DFT (r2SCAN) predicts that RhSr4H7 (C2/m) has a mean atomic volume of 17 A^3/atom.
r2SCAN+rVV10 predicts that ordered CsPbI0.5Cl2.5 (Amm2) has a mean atomic volume of 37 A^3/atom.
r2SCAN+U+rVV10 predicts that CuAgKCl5 (C2/c) has a mean atomic volume of 25 A^3/atom.
HISS gives MoZrGe2Sb2 (P4mm) a mean atomic volume of 19 A^3/atom.
DFT-PBEsol predicts that stannite-type SnHgCu2Te4 ((001) plane strained biaxially by +0.75%) has a mean atomic volume of 30 A^3/atom.
DFT (LDA) gives ZnBaO2 (Cmcm) a mean atomic volume of 15 A^3/atom. In experiments on ZnBaO2 (P3121), the volume is 17.00 Å³/atom (diffraction).
BLYP predicts that A15 V3Sn (Pm-3n) has a mean atomic volume of 16 A^3/atom. In experiments on it, the volume is 15.35 Å³/atom (diffraction).
DFT (r2SCAN) predicts that RhCo2Ti (P4/mmm) has a mean atomic volume of 13 A^3/atom.
DFT (LDA) gives gamma AlTi a mean atomic volume of 15 A^3/atom.
DFT (r2SCAN) predicts that SrLaPt8B2 (P6/mmm) has a mean atomic volume of 17 A^3/atom.
r2SCAN+rVV10 gives AcLa2K3Te6 (C2/m) a mean atomic volume of 39 A^3/atom.
SG4 predicts that ordered Cd0.4Hg0.6S0.2Te0.8 (Cm) has a mean atomic volume of 32 A^3/atom.
DFT (r2SCAN) predicts that HfLaAs2 (R-3m) has a mean atomic volume of 24 A^3/atom.
r2SCAN+rVV10 predicts that Mo3O8 (Cmmm) has a mean atomic volume of 13 A^3/atom.
DFT (r2SCAN) gives Cd2TlFe3 (P4/mmm) a mean atomic volume of 17 A^3/atom.
r2SCAN+U predicts that Mg3VO4 (P2/c) has a mean atomic volume of 10 A^3/atom.
DFT (r2SCAN) gives Ga5InAg6 (C2/m) a mean atomic volume of 18 A^3/atom.
hybrid DFT (HSE06) gives ordered Cd0.8Hg0.2Te (Cm) a mean atomic volume of 35 A^3/atom.
r2SCAN+U predicts that Ru8Tl8O27 (C2) has a mean atomic volume of 12 A^3/atom.
DFT (r2SCAN) gives V4O9 (Pnma) a mean atomic volume of 12 A^3/atom. When V4O9 (Pnma) is measured, the volume is 11.76 Å³/atom (diffraction).
DFT (r2SCAN) gives TiHf2ScC4 (R-3m) a mean atomic volume of 12 A^3/atom.
DFT (r2SCAN) gives Nb2Ge (Pnma) a mean atomic volume of 17 A^3/atom.
hybrid DFT (HSE06) gives ordered Mg0.25Cd0.25Zn0.5Se0.5S0.5 (Cm) a mean atomic volume of 24 A^3/atom.
DFT (r2SCAN) gives YNiSn3 (Pbcm) a mean atomic volume of 23 A^3/atom.
hybrid DFT (HSE06) predicts that ZnPd3Y2Si4 (P-4m2) ((001) plane strained biaxially by -2%) has a mean atomic volume of 17 A^3/atom.
DFT (r2SCAN) predicts that HgAg2GeSeS3 (Pmn21) has a mean atomic volume of 24 A^3/atom.
rev-vdW-DF2 gives PtSn2Se6 (P-3m1) a mean atomic volume of 24 A^3/atom.
DFT (r2SCAN) gives Pd5PaLi2 (I4/mmm) a mean atomic volume of 15 A^3/atom.
DFT (r2SCAN) predicts that Ir3RhCa2 (R-3m) has a mean atomic volume of 18 A^3/atom.
DFT (r2SCAN) predicts that Al4Au3Sr (P4/mmm) has a mean atomic volume of 20 A^3/atom.
DFT (r2SCAN) predicts that Zr6La7NaN14 (R-3) has a mean atomic volume of 15 A^3/atom.
r2SCAN+U gives AlMoO3 (R-3) a mean atomic volume of 10 A^3/atom.